Crystal & Symmetry & System & Theory & Remark & Magnetic moment per atom [μB/atom] & experiment \\
\hline
Cs2U(PO4)2 & P-3m1 & - & r2SCAN+U & - & 0.15 & - \\
YInSe3 & R3m & - & r2SCAN+rVV10 & - & 0.00 & - \\
barium ditelluride & I4/mcm, #140 & - & DFT-r2SCAN & - & 0.00 & - \\
RuLi$_{2}$Br$_{6}$ & P$\bar{3}$1m, #162 & - & OFR2 & - & 0.22 & - \\
HfFeSi2 & Immm & - & DFT-r2SCAN & - & 0.00 & - \\
K4RuO4 & I4/m & - & DFT-r2SCAN & - & 0.00 & - \\
rucklidgeite (Bi$_{2}$PbTe$_{4}$) & - & - & r2SCAN+rVV10 & - & 0.00 & - \\
Zn$_{3}$Rh$_{4}$Mn & Pmmm, #47 & - & DFT-r2SCAN & - & 0.50 & - \\
CuAu-I-type MnPt & - & +1.6% [001] uniaxial strain, lateral dimensions fixed & MVS & - & 0.00 & - \\
FeMn$_{5}$ & - & (010)-cut slab, thickness ~11 Å, V replacing the outermost Mn atoms & DFT-PBEsol & doubtful & 0.04 & - \\
Pd$_{2}$GdSi$_{2}$ & I4/mmm, #139 & uniaxial [001] strain of -1.5% & HSE03 & - & 1.41 & - \\
RuTiZrPb$_{3}$O$_{9}$ & Amm2, #38 & ε$_{biax}$ = +1.2% in the (100) plane & r2SCAN+rVV10 & - & 0.13 & - \\
Pd$_{9}$MnTa$_{2}$ & I4/mmm, #139 & uniaxial [100] strain of +2.4% & DFT-PBEsol & not the ground state & 0.41 & - \\
AuEuSb & P6$_{3}$/mmc, #194 & - & r2SCAN+D3 & - & 2.33 & saturation moment per atom = 2.28 μB (single crystal, in a saturating field, along c, Isothermal magnetization at 2 K) \\
Nb$_{3}$InO$_{6}$ & P2$_{1}$/c, #14 & - & DFT-r2SCAN & - & 0.00 & - \\
MnPbSr$_{2}$Br$_{8}$ & P2/m, #10 & - & r2SCAN+U+rVV10 & - & 0.00 & - \\
Ag$_{4}$Pd$_{5}$Sm & Cmmm, #65 & - & DFT-r2SCAN & 4f moments left out & 0.00 & - \\
Ag$_{2}$P$_{2}$O$_{7}$ & C2/m, #12 & - & DFT-r2SCAN & - & 0.00 & - \\
Zn2MnV3O8 & C2/m & - & r2SCAN+U & - & 0.43 & - \\
copper metasilicate & Pmma, #51 & ε$_{biax}$ = -0.5% in the (001) plane & DFT (LDA) & not the ground state & 0.20 & - \\
Al$_{4}$Fe$_{3}$ & I4/mmm, #139 & - & r2SCAN+SOC & - & 0.83 & - \\
Ti$_{3}$O$_{4}$ & I4/mmm, #139 & - & DFT-r2SCAN & - & 0.00 & - \\
AlCo$_{6}$Ni & P4/mmm, #123 & - & DFT-r2SCAN & - & 1.38 & - \\
sanmartinite (zinc tungstate) & - & - & r2SCANh & - & 0.00 & - \\